First-principles data

ordered ScGa4.5Al0.5 in P4/mmm was studied in r2SCAN meta-GGA, where its NN Ga–Al separation equals 2.87 Å, its minimum Ga–Ga interatomic distance equals 2.87 Å and its NN Sc–Ga separation equals 2.87 Å.
Within r²SCAN+U, strontium molybdate in P2_1/c is found to have a bulk modulus of 48 GPa. Measurements on SrMoO4 (I41/a) find a bulk modulus of 73 GPa (from elastic constants compiled in Landolt-Börnstein).
Co2NiGe2 in R3m (P = 12 GPa) was studied in DFT (PBEsol), where its lowest Γ-point phonon frequency excluding acoustic modes (imaginary reported as negative) equals 155.1 1/cm.
An electron trapped by its own lattice distortion in antifluorite sodium selenide was studied in r²SCAN+rVV10 (remark: no self-trapped carrier was found), where its self-trapping energy equals 0.00 eV.